compound & space group & case & functional & result & measured \\
\hline
antifluorite lithium sulphide & - & - & PBE & mean atomic volume 15.5 Å^3/atom & volume = 15.62 Å³/atom (diffraction) \\
Cs2Sn2BrCl5 & Pmc21 & - & r2SCAN+rVV10 & total magnetic moment per atom 0.00 μ_B/atom & - \\
Al$_{2}$PAs & P3m1, trigonal & (0001) biaxial strain, ε = +1.2% & PBE & mean atomic volume 22.6 Å^3/atom & - \\
rubidium sesquioxide (Rb$_{4}$(O$_{2}$)$_{3}$) & R3c, rhombohedral & - & r²SCAN & maximum local magnetic moment 0.24 Bohr magnetons; saturation magnetization 0.12 T; unsigned degree of spin polarisation at E$_{F}$ 100 % & - \\